Simulation summary

DFT-r2SCAN run on SrMg5Au3 (space group Cmcm) finished: interband ε2 (0.5 eV) = 102, interband ε2 (0.75 eV) = 55, interband ε2 (1 eV) = 33, interband ε2 (1.25 eV) = 24, interband ε2 (1.5 eV) = 17, interband ε2 (2 eV) = 11
DFT-r2SCAN run on NiPdZn2 (space group #123) finished: states at the Fermi level per eV per atom of its element (Ni 3d) = 0.45, states at the Fermi level per eV per atom of its element (Pd 4d) = 0.11, states at the Fermi level per eV per atom of its element (Zn 3d) = 0.008
DFT-r2SCAN run on CrO12TeW2 (space group #1) finished: electron density of states mass = 5.8 m_e, effective density of conduction states at 300 K = 3.5e+20 per cm³, distance to the next conduction band = 0.19 eV, hole mass = 3.7 m_e, hole density of states mass = 3.9 m_e, effective density of valence states at 300 K = 1.9e+20 per cm³
DFT-HSE06 run on SrMgO2 (space group Pnma) finished: calculated band gap = 5.2 eV
DFT-HSE06 run on CsO8S2Y (space group #164), keeping the CsScS2O8 lattice finished: calculated band gap = 7.1 eV
r2SCAN0 run on NaBrO3 (sodium bromate) (space group #198) finished: elastic constant C33 = 64.4 GPa, elastic constant C44 = 18.0 GPa, elastic constant C66 = 18.0 GPa [expt.: C44 15.1 GPa (298 K, ultrasonic pulse superposition)]
HSE06+D3 run on SSeTl2 (space group #127) finished: bulk modulus in HSE06 = 34 GPa, shear modulus in HSE06 = 17 GPa, Young's modulus in HSE06 = 43 GPa, mean sound speed = 1.57 km/s, shear modulus of the softest plane and direction = 12.6 GPa
DFT-r2SCAN run on Pb3SZr5 (space group #193) finished: electrons per atom (filled shells, S 3p) = 4.5, band centre from the Fermi level (filled shells, S 3p) = -5.76 eV